Within HSE06 + spin-orbit coupling, electrons in 1T-HfS2 (P-3m1) is found to have a thermopower at 600 K for a doping level of 1e+18 cm⁻³ of -708 uV/K, a thermopower at 600 K for a doping level of 1e+19 cm⁻³ of -510 uV/K, a thermopower at 600 K for a doping level of 1e+20 cm⁻³ of -315 uV/K and a thermopower at 600 K for a doping level of 1e+21 cm⁻³ of -138 uV/K.
Within r2SCAN, Zr₆NiSb₂ (No. 189) is found to have a shear modulus of elasticity of 67.0 GPa, a Young modulus of 170 GPa, a Poisson's coefficient ν of 0.27, a mass per unit volume of 7.34 g cm⁻³, a B of 121 GPa and a universal anisotropy of 0.19.
The (100) surface of Ba2Au (I4/mcm) (11.8 Å film) was studied in PBEsol, where its density of states N(E) averaged over approximately EF ± 0.2 eV equals 0.806 states/eV per atom.
KSmP4O12 (C2/c) was studied in HSE06 (remark: 4f levels left out), where its theoretical lowest direct bandgap equals 7.45 eV.
Within r2SCAN+rVV10, amorphous Al48Zr31La21 oxynitride with 13% N (remark: a learned potential made the glass) is found to have a harmonic cV at 500 K of 0.587 J g⁻¹ K⁻¹ and a harmonic cV at 600 K of 0.610 J g⁻¹ K⁻¹.
C₀.₆₄B₀.₁₈Si₀.₁₈ glass (2.051 g/cc) was studied in r2SCAN+rVV10 (remark: a learned potential made the glass), where its Young modulus equals 168.763 GPa, its mean number of nearest neighbours equals 3.352, its mean bond length equals 1.686 Å, its energy of formation equals 0.472 eV per atom and its hydrostatic pressure P equals -4.054 GPa.
Ti₃Ni(001) (No. 63) (6.1-Å-thick slab) was studied in HSE12s, where its theoretical band-gap energy equals 0.00 eV.
BeCdSi₂As₄ (No. 82) (for T = 600 K) was studied in r2SCAN, where its lattice contribution to the thermal conductivity along a within one grain of size 100 nm equals 4.0 W/m-K, its intragrain lattice thermal conductivity along b for a grain size of 100 nm equals 4.0 W/m-K and its c-axis lattice thermal conductivity of a single 100 nm grain equals 2.9 W/m-K.
Cu₂WBr₆ (No. 148) was studied in rVV10, where its compression modulus equals 24 GPa.
NbV₂ (No. 227) was studied in r2SCAN, where its V/N equals 15.1 Å^3/atom.
Within r2SCAN+rVV10, KLiAl₂I₈ (No. 147) is found to have a V/N of 38.5 Å^3/atom.
Within r2SCAN+rVV10 with HSE06 band edges, hexagonal CaIn₂P₂(101̄0) with a cubic TiN(100) overlayer, fit 2 (remark: this method failed a lab check: a barrier's change between two metals on one substrate) is found to have a Schottky barrier Φn of 1.30 eV and a Schottky barrier Φp of -0.159 eV.
The (100) surface of RuFeIr3 (C2/m) (9.7 Å film) was studied in LDA (remark: doubtful: it includes the strain energy of another functional's geometry), where its specific surface energy equals 3.80 J m-2.
The neutral Nᵢ defect in ordered Hf₀.₅Ti₁.₅C (No. 194) (48-atom supercell, elemental reference states) was studied in vdW-DF3-opt1 (remark: doubtful: it includes the strain energy of another functional's geometry), where its defect formation enthalpy ΔHf equals -4.16 eV.
Within r2SCAN+rVV10 with HSE06 band edges, rhombohedral NaHoS₂(0001) covered by cubic ZnS(111)A, fit 3 (remark: 4f levels left out) is found to have a band offset VBM(film) − VBM(substrate) of 0.660 eV and a band offset CBM(film) − CBM(substrate) of 0.954 eV.
Within r2SCAN, NiIr₄ZnGa₂ (No. 123) is found to have a ⟨ε2^inter⟩ (800–2500 nm) of 26.
Within r2SCAN+rVV10, C₁₇H₁₇BrO₃ (No. 2) is found to have a Br-site Vzz of 71.8 ×10²¹ V/m², a Br quadrupolar asymmetry parameter ηQ of 0.08, a Br quadrupolar coupling constant CQ (absolute value) of 536 MHz and a highest Br NQR frequency of 268 MHz.
PdZrF₆ (No. 225) was studied in r2SCAN, where its Néel temperature equals 32 K, its mean-field transition temperature TMF equals 43 K, its Weiss temperature equals -50 K and its bandwidth of the spin-wave dispersion equals 12 meV.
Fe₆AlGe (No. 123) was studied in r2SCAN, where its C11 equals 197 GPa, its C12 equals 143 GPa, its C13 equals 145 GPa, its C33 equals 205 GPa, its C44 equals 119 GPa and its C66 equals 120 GPa.
Within LDA, a sheet of CaPS3 (C2/m) (2 layers) is found to have a surface electron affinity of 4.63 eV.
Within PBEsol+DMFT, the Nb(In) defect in ZB InAs (6.25% Nb-doped) is found to have a largest screened d-shell local moment in the paramagnetic phase of 1.747 Bohr magnetons and a largest instantaneous d-shell magnetic moment of 2.257 Bohr magnetons.
BaSr₂Cu₃O₆ (No. 123) was studied in r2SCAN+U, where its transport spin polarization Pt equals 36 %.
In2Al2SeS3 (C2/m) (C2/m order with 60% unlike pairs) was studied in r2SCAN, where its V/N equals 26.2 Å^3/atom.
Within r2SCAN, ZnCdN₄F₄ (No. 12) is found to have a theoretical band-gap energy of 4.85 eV.
Within HSE06, MnHfF₆ (No. 148) is found to have a net magnetic moment μ of 0.62 μB/atom.
Within MACE-MPA-0+D3(BJ) (machine-learned potential), rock-salt CaTe (No. 225) (ε_biax = +4.5% in the (110) plane) is found to have a V/N of 33.2 Å^3/atom. In experiments on unstrained CaTe (Fm-3m), the volume is 31.93 Å³/atom (diffraction).
Within r2SCAN+rVV10, RbBi₂Cl₇ (No. 65) is found to have a ΔEf of -1.43 eV per atom.
YAg₆Si₂ (No. 123) was studied in r2SCAN, where its electronic density of states at the Fermi level N(EF) equals 0.30 per eV per atom.
Within r2SCAN, Sc₄Sb₃ (No. 12) is found to have a ΔEf of -1.03 eV per atom.
Within r2SCAN, LaHfF7 (P21) is found to have an effective mass of holes in the b direction of 8.0 m_e.
The neutral B(Mn) defect in SrB₂MnO₆ (No. 148) (periodic cell with 40 atoms) was studied in PBEsol, where its net μ_spin per cell equals 8 Bohr magnetons and its largest on-site spin moment equals 2.407 Bohr magnetons.
Within r2SCAN, GeNb₃O₆ (No. 193) is found to have a R at λ = 450 nm of 34 %, a R at λ = 550 nm of 29 %, a R at λ = 633 nm of 26 % and a R at λ = 650 nm of 26 %.